First-principles data

compound & space group & case & functional & remark & result & lab value \\
\hline
NbTaNaSe4 & P3m1 & - & optB86b-vdW & - & volume 21.8 A^3/atom & - \\
germanium(IV) oxide & I-4m2 & - & HSE06 hybrid DFT & - & calculated smallest direct gap 5.75 eV & GeO2 (rutile, P42/mnm): band gap 4.68 eV (10 K, optical absorption) \\
CSiGe2 & P-4m2 & - & GGA-PBEsol & - & volume 16.3 A^3/atom & - \\
chalcopyrite lithium gallium diselenide & - & - & DFT-LDA & - & calculated minimum direct band gap 2.129 eV & band gap 3.4 eV (powder, optical band gap) \\
Ru3Pr3I & R-3m & - & r2SCAN meta-GGA & 4f moments left out; the magnetic order is undecided & magnetization M 0.34 μB/atom & - \\
orthorhombic perovskite ytterbium orthochromite & - & valence: 3, double counting: following, kelvin: 600 & PBEsol+DMFT at 600 K with no 4f levels on trivalent Yb & - & magnetic-ion contribution to the states at the poorer edge of the DMFT gap (0 if there is no gap or a wide band sets it) 77 % & - \\
PtMn3Ti2C & P4/mmm & - & r2SCAN meta-GGA & - & maximum local moment m_max 2.77 μ_B; magnetization 0.74 T; absolute spin polarisation at the Fermi level 35 %; energy of the lowest non-ferromagnetic order relative to the ferromagnetic state 27 meV per magnetic atom & - \\
KInP2S6 & R3 & - & r²SCAN+rVV10 & - & calculated density 2.49 g/cm3; E_coh per atom 3.59 eV atom⁻¹ & - \\